Calculated properties

| Formula | Space group | Case | Theory | Remark | Calculated bandgap [eV] | measured |
|---|---|---|---|---|---|---|
| Ag1 Ba2 In1 O4 | #123 | - | HSE | - | 2.48 | - |
| Al5 Sb3 Se3 | #25 | +2.4% uniaxial strain along [010] | RS-DDH | - | 1.49 | - |
| wurtz-stannite Cu2CdSiS4 | - | - | revPBE+D3 | - | 1.26 | band gap 2.45 eV (orthorhombic) |
| CaBi2O5 | P21/c | - | HSE | - | 2.16 | - |
| Ge7 Re4 | #116 | - | HSE | - | 1.35 | - |
| Ge3 Hf1 O8 | #10 | on the lattice of HfTi3O8 | HSE | - | 2.68 | - |
| Pa1 Rb3 Te6 Y2 | #12 | - | r2SCAN+rVV10 | - | 0.00 | - |
| Ga8 Tb3 | #12 | - | r²SCAN | 4f levels left out | 0.00 | - |
| Hf1 La2 O6 Pb1 | #146 | - | r²SCAN | - | 3.42 | - |
| ZrRe12Tc12Ge4 | I-43m | - | r²SCAN | - | 0.00 | - |
| La2 O5 Pd2 | #84 | - | r²SCAN | - | 1.47 | - |
| Ge1 Pd8 Te2 | #12 | - | HSE | - | 0.00 | - |
| HgPbZn2S3Se | Cm | - | r2SCAN+rVV10 | - | 1.24 | - |
| Np1 Rb1 S3 | #221 | - | HSE | - | 0.00 | - |
| Li4HgP2 | Cc | - | G0W0 with spin-orbit coupling | - | 1.68 | - |
| Ge3 P4 | #215 | - | HSE | - | 0.78 | - |
| Cs2Ba2Te3 | I4/mmm | - | HSE | - | 1.88 | - |
| Mo2CoNi | Pmm2 | - | HSE | - | 0.00 | - |
| Ba3 Cu2 O5 S2 Sc2 | #139 | -2.25% uniaxial strain along [001] | GW (G0W0 from HSE06) | - | 3.27 | unstrained Ba3 Cu2 O5 S2 Sc2 (I4/mmm): band gap 3.27 eV (powder, diffuse reflectance) |
| Be2 F5 Rb1 | #5 | - | r²SCAN | - | 8.22 | - |
| Al1 As2 Ga1 In2 Sb2 | #8 | 2 + 2 superlattice | PBE0 | - | 1.19 | - |
| Y6HfS8 | Fm-3m | - | r²SCAN | - | 0.00 | - |
| Y4Se7 | P-42m | - | HSE | - | 0.00 | - |
| Tl4Ta2S11 | P-1 | - | HSE | - | 2.35 | - |
| Ag1 Na2 O4 P1 | #121 | - | B1WC | - | 3.16 | - |
| Ba2PdF6 | Cmce | - | GW (G0W0 from r2SCAN) | - | 5.79 | - |
| chalcopyrite CdSnP2 | I-42d | - | HSE | - | 1.17 | band gap 1.14 eV |
| Cd2 Hg1 S2 Te1 | #119 | - | sX-LDA | - | 0.63 | - |
| NiPd2Pt9 | P4/mmm | - | HSE | - | 0.00 | - |
| Ir1 Pd1 Pt2 | #123 | on the lattice of CoPt2Pd | GGA-PBEsol | - | 0.00 | - |
| silicon carbide | #166 | - | HSE | - | 1.79 | SiC (α, P63mc): band gap 2.99 eV (300 K) |
| C10H10FNO3S | #2 | - | r2SCAN+rVV10 | - | 1.98 | - |